First-principles data

* chalcopyrite CuFeS<sub>2</sub>: r2SCAN longitudinal sound velocity 5.31 km s⁻¹, speed of sound (shear) 2.52 km s⁻¹, T<sub>D</sub> 321 K [lab value: longitudinal speed of sound 4.72 km/s (tetragonal chalcopyrite, ceramic, 300 K, ultrasonic 5 MHz transducer), transverse speed of sound 2.536 km/s (tetragonal chalcopyrite, ceramic, 300 K, ultrasonic 5 MHz transducer), Debye temperature 294 K (chalcopyrite)]